compound  space group  case  experiment  theory  remark  result
Pb₂TeO₅  C2/c  -  -  r2SCAN  -  elastic tensor component C11 102 GPa; elastic tensor component C12 55.3 GPa; elastic tensor component C13 64.6 GPa; elastic tensor component C22 118 GPa; elastic tensor component C23 47.3 GPa; elastic tensor component C33 190 GPa
Y₃Mg₃Pt₂Cu  P6̄2m  -  -  r2SCAN  -  plasma energy ħω_p 3.75 eV; RMS Fermi velocity 3.96 ×10⁵ m/s; interconnect figure of merit ρλ 15.3 ×10⁻¹⁶ Ω m²; minimum plasma frequency 2.96 eV; plasma frequency along the direction where it is highest 4.98 eV; resistivity × MFP along the best axis 8.62 ×10⁻¹⁶ Ω m²
largely disordered Zr3Rh on amorphous Al2O3 with 4.5 O/nm² between them  -  -  -  r2SCAN  a learned potential made the glass  vacuum WF of the gate electrode with the dielectric removed 3.728 eV
a-Zr₁₈.₈Al₁₃.₄Sc₄O₆₃.₈  -  -  -  r²SCAN+rVV10  a learned potential made the glass  mass density (ρ) 4.580 g/cm^3; Young modulus 142 GPa; mean cationic coordination number ⟨CN⟩ 5.77; mean bond length ⟨d⟩ 2.034 Å; ΔE_form -3.51 eV atom⁻¹
YAB (YAl3(BO3)4)  R32  -  -  rVV10  -  E_form -3.0 eV atom⁻¹
a-AsSbSe (atomic ratio As:Sb:Se = 35:31:34)  -  -  -  r²SCAN+rVV10  a learned potential made the glass  electronic contribution to the dielectric constant 15.0; zero-frequency dielectric constant 26.7
MgSiO3 post-perovskite  Cmcm  +2% uniaxial strain along [010], other dimensions held  unstrained MgSiO3 (Pbca): electronic permittivity = 2.69 (along b, 60 K, polarised infrared reflectance); unstrained MgSiO3 (clinoenstatite, P21/c): refractive index = 1.654 (at 589 nm)  r²SCAN+D4  -  min. optical phonon freq. at Γ (imag. as negative) 189.4 cm^-1; mean high-frequency relative permittivity 3.187; n_∞ (orientational average) 1.785
SnNb₂O₆  Pbcn  -  SnNb2O6 (C2/c): optical gap = 2.33 eV (roughly, with about 2.45 eV in most powders from a flux, at an unstated temperature, by diffuse reflectance)  r2SCAN  -  theoretical bandgap energy 2.3 eV
CaZnSn₂As₄ (101) surface  I4̄  -  -  r²SCAN+rVV10  may be polar  specific surface energy 0.7 J m-2
CaCoRhSi₂  I4̄m2  -  -  r2SCAN  -  interband ε_2 at 0.5 eV 28; interband ε_2 at 0.75 eV 35; interband ε_2 at 1 eV 21; interband ε_2 at 1.25 eV 25; interband ε_2 at 1.5 eV 24; interband ε_2 at 2 eV 13
BaPtGa₄  Pmma  -  -  r2SCAN  -  ρλ product along the least favorable axis 24.9 ×10⁻¹⁶ Ω m²
CsTiF₅  Immm  -  -  r2SCAN  -  density-of-states mass of conduction electrons 11 m_e; effective conduction band density of states (300 K) 9.4e+20 cm⁻³; energy separation to the next conduction band 0.12 eV; valence-band density-of-states effective mass 39 m_e; N_V (300 K) 6e+21 cm⁻³; energy separation between the two highest valence bands 0.28 eV
CaAuBi  F4̄3m  -  -  r²SCAN+rVV10  -  average QTAIM charge of Ca 1.42 e; average QTAIM charge of Au -1.09 e; average QTAIM charge of Bi -0.33 e
Sc₂LiGa₂  P4/mbm  -  -  r2SCAN  -  cell parameter a 6.855 Å; c 4.092 Å; calculated density 4.081 g/cm^3; ⟨d_NN⟩ 2.708 Å; average nearest-neighbor distance around Ga (CN = 9) 2.804 Å
ScTiTa₂B₈ (011) surface  Pmmm  -  -  r2SCAN  -  specific surface energy 2.7 J m-2
LaMg₂Ga₂  I4/mmm  -  -  r2SCAN  -  E_form -0.5 eV atom⁻¹